DFT results

When MgCdI4 (space group P2/m) is calculated with r2SCAN+D3(BJ), the volume is 35.4 Å³/atom.
We ran r²SCAN on LaZrO2 (space group P3, no. 143) and found that its volume is 16.7 Å³/atom.
We ran r2SCAN+rVV10 on ZnAl2Cl8 (space group C2/m, no. 12) and found that its volume is 25.2 Å³/atom.
When MnGe2F6 (space group C2/c, no. 15) is calculated with r2SCAN+U, the volume is 15.0 Å³/atom.
We ran r²SCAN on LiUNbO6 (space group P21/c) and found that its volume is 13.6 Å³/atom.
We ran r²SCAN on hexagonal-diamond germanium (space group P63/mmc, no. 194) (-2% axial strain in the [1-100] direction) and found that its volume is 22.5 Å³/atom. Experimentally, unstrained Ge (Fd-3m) has a volume of 22.63 Å³/atom (diffraction).
We ran PET-MAD-S 1.6+D3(BJ) (machine-learned potential) on ordered AlP0.5Sb0.5 (space group R3m, no. 160) (P = 4 GPa) and found that its volume is 23.1 Å³/atom.
We ran r²SCAN on CoRuIr3 (space group C2/m, no. 12) and found that its volume is 13.5 Å³/atom.
We ran GGA-PBEsol on ScInTe2 (space group P-6m2, no. 187) (m/n superlattice, m = 4, n = 4) and found that its volume is 28.1 Å³/atom.
We ran GGA-PBEsol on Au2CuIn4 (space group C2/m, no. 12) (P = 1 GPa) and found that its volume is 20.3 Å³/atom.
When Hf3Pt3As4 (space group I-43d, no. 220) is calculated with r²SCAN, the volume is 18.3 Å³/atom.
When Pd3TeS2 (space group R32) is calculated with HSE, the volume is 17.9 Å³/atom.
We ran HSE on cubic Laves phase LaNi2 and found that its volume is 16.4 Å³/atom. Experimentally, it has a volume of 16.29 Å³/atom (diffraction).
When BaPtAl2 (space group Cmcm, no. 63) is calculated with HSEsol, the volume is 23.8 Å³/atom.
When chromium diarsenide (space group Pnnm, no. 58) (parallel spin alignment) is calculated with GGA-PBEsol, the volume is 16.7 Å³/atom.
When trititanium aluminide (space group P63/mmc, no. 194) is calculated with r²SCAN, the volume is 16.6 Å³/atom. As measured, it has a volume of 16.72 Å³/atom (300 K, diffraction).
We ran r2SCAN+rVV10 on Fe3Ge (space group Fm-3m, no. 225) (-2.4% axial strain in the [111] direction) and found that its volume is 11.6 Å³/atom. Experiment gives unstrained Fe3Ge (P63/mmc) a volume of 12.21 Å³/atom (diffraction).
When La3ZnN (space group P4/mmm) is calculated with HSE, the volume is 24.8 Å³/atom.
When WS2 (space group R-3m) is calculated with rVV10, the volume is 18.6 Å³/atom. In the lab, WS2 (R3m) shows a volume of 17.74 Å³/atom (diffraction).
We ran r²SCAN on monoclinic double perovskite Sr2YbNbO6 and found that its volume is 13.8 Å³/atom. Measurements on it find a volume of 13.83 Å³/atom (295 K, diffraction).
We ran r²SCAN on NiRhIr2 (space group I-4m2, no. 119) and found that its volume is 13.3 Å³/atom.
We ran r2SCAN+D3(BJ) on TlSe-type InGaSe2 (space group I4/mcm) (at 1 GPa) and found that its volume is 24.6 Å³/atom.
When ordered ScSbSe1.5Te1.5 (space group Pm, no. 6) (P = 2 GPa) is calculated with rev-vdW-DF2, the volume is 26.7 Å³/atom.
When Ti3VC2Si2 (space group Pm) is calculated with r²SCAN, the volume is 12.6 Å³/atom.